NaGeH (P2$_1$/m) by r²SCAN => computed band gap 0.4 eV
Cs$_2$LiWF$_6$ (Pmmn) by r2SCAN+U => energy of formation -2.9 eV/atom
L10 FePt, at 4 GPa by HSE06 => density of states within about 0.2 eV of the Fermi level 0.350 states/eV per atom, spin polarisation near the Fermi level -42.65 %, largest spin moment on one atom 3.352 μB; vs expt.: FePt (P4/mmm): ordered moment = 2.8 μB (for Fe, by neutron diffraction, on a bulk sample)
Zr$_2$TiO$_3$ (P$\bar{6}$2m) by r²SCAN => density 6.33 g/cm³, energy above competing phases 49 meV/atom, cohesive energy 6.93 eV/atom, states at Fermi level 0.04 per eV per atom
PtSiSb (Pbca) by HSE06 + SOC => undoped Seebeck coefficient (c, 300 K) 634 μV/K, undoped Seebeck coefficient (c, 600 K) 378 μV/K, undoped Seebeck coefficient (c, 900 K) 256 μV/K
Nd(HCO$_2$)(SO$_4$)·H$_2$O (P4$_1$) by r2SCAN+rVV10 => bulk modulus 46 GPa
BaPd3Sb (Imma) by r²SCAN => resistivity times mean free path along worst axis 38.0 ×10⁻¹⁶ Ω m²
Bi2CoFeO6 (P4mm) by HSE06 => sizes of the largest moments within atomic spheres (Fe) 3.74 μB, sizes of the largest moments within atomic spheres (Co) 2.83 μB, sizes of the largest moments within atomic spheres (O) 0.34 μB
YPd$_6$Ge (P4/mmm) by r²SCAN => states at the Fermi level per eV per atom of its element (Y 4d) 0.18, states at the Fermi level per eV per atom of its element (Pd 4d) 0.22, states at the Fermi level per eV per atom of its element (Ge 4s) 0.021, states at the Fermi level per eV per atom of its element (Ge 4p) 0.28
Ni$_2$PdPt (Pmmm) by HSE06 => computed band gap 0.0 eV
HfZr$_2$ (P$\bar{6}$2m) by HSE06 (remark: doubtful: it includes the strain energy of another functional's geometry) => energy of formation 0.0 eV/atom
YAl$_7$N$_8$ (Cm) by r²SCAN => electronic permittivity 4.62, ionic permittivity 4.71, refractive index 2.15, birefringence 0.024, reflectance below the gap 0.133, electronic polarisability 23.6 Å³ per formula unit
AgZn on Si(111) by r²SCAN => interface energy 0.84 J/m²
C$_3$H$_6$ClNO (P2$_1$/c) by r2SCAN+rVV10 => quadrupole coupling size (N) 2.54 MHz, highest NQR line (N) 2.17 MHz, field gradient Vzz (Cl) 33.7 ×10²¹ V/m², field gradient's asymmetry (Cl) 0.00, quadrupole coupling size (Cl) 66.5 MHz, highest NQR line (Cl) 33.2 MHz
SrGa$_2$Si$_2$ (I4/mmm) by r²SCAN => resistivity times mean free path along worst axis 64.8 ×10⁻¹⁶ Ω m²
BaNb$_2$O$_6$ (Pmma), negative charge carriers (e⁻) by HSE06 + SOC => Seebeck coefficient at 300 K (doping 1e+18 per cm³) -558 μV/K, Seebeck coefficient at 300 K (doping 1e+19 per cm³) -360 μV/K, Seebeck coefficient at 300 K (doping 1e+20 per cm³) -167 μV/K, Seebeck coefficient at 300 K (doping 1e+21 per cm³) -32 μV/K
Ce$_3$CoAlS$_7$ (P6$_3$) by r²SCAN => net moment 0.4 μB/atom
LaYCu$_4$Si$_4$ (Cmmm) by GGA-PBEsol => energy of formation -0.6 eV/atom
Pd4Pt5Sn4 (I4/m) by r²SCAN => resistivity times mean free path along worst axis 20.0 ×10⁻¹⁶ Ω m²
MnPd$_2$Ni (P4/mmm) by PET-OMat-S (machine-learned potential) (remark: not the ground state) => lowest optical phonon at the zone centre (negative if imaginary) 99.57 cm⁻¹
Pa2NpO7 (R-3m) by HSE06 => computed least direct gap 3.18 eV
BeSi(AsO$_4$)$_2$ (P$\bar{4}$) by r²SCAN => bulk modulus 31 GPa
Ba2Ca2InGa3Al4 (I4mm) by r²SCAN => lowest optical phonon at the zone centre (negative if imaginary) 61.43 cm⁻¹
CaMg$_{14}$CrO$_{16}$ (Pmmm) by r2SCAN+U => mean Bader charge (Ca) 1.48 e, mean Bader charge (Mg) 1.74 e, mean Bader charge (Cr) 1.42 e, mean Bader charge (O) -1.71 e
KOsOCl$_4$ (C2/m) by r2SCAN+rVV10 => net moment 0.0 μB/atom
NaCu$_3$Te$_2$ (R$\bar{3}$m) by HSE06 + SOC => undoped Seebeck coefficient with scattering by density of states (600 K) -657 μV/K, undoped Seebeck coefficient with scattering by density of states (900 K) -445 μV/K
Sr$_2$InTaO$_6$ (C2/m) by r²SCAN => elastic constant (C44) 55.3 GPa, elastic constant (C55) 85.4 GPa, elastic constant (C66) 58.5 GPa, elastic constant (C15) -2.8 GPa, elastic constant (C25) -10.1 GPa, elastic constant (C35) -14.9 GPa
BaSrCl$_2$F$_2$ (P4mm) by r²SCAN => energy above hull 14 meV/atom, cohesive energy 4.97 eV/atom, density 4.27 g/cm³
BaCaMgAsP (Cmc21) by r2SCAN+rVV10 => gap slope with pressure -71.0 meV/GPa, computed gap slope with log volume 3.11 eV, computed least direct gap slope with log volume 2.75 eV, hydrostatic bulk modulus 43.8 GPa
TaSb$_2$ (C2/m) by HSE06 + SOC => undoped conductivity over relaxation time (third, 300 K) 12 ×10¹⁸ per Ω m s, undoped conductivity over relaxation time (third, 600 K) 18 ×10¹⁸ per Ω m s, undoped conductivity over relaxation time (third, 900 K) 24 ×10¹⁸ per Ω m s
KCdCrCl$_6$ (P$\bar{3}$1c) by r2SCAN+U+rVV10 => quadrupole coupling size (Cl) 20.2 MHz, highest NQR line (Cl) 11.6 MHz
Ag2ZnGeSe4 (I-4), F on Se's site by r2SCAN with HSE06 band edges => emission width at 300 K (hole capture at charge -1) 0.25 eV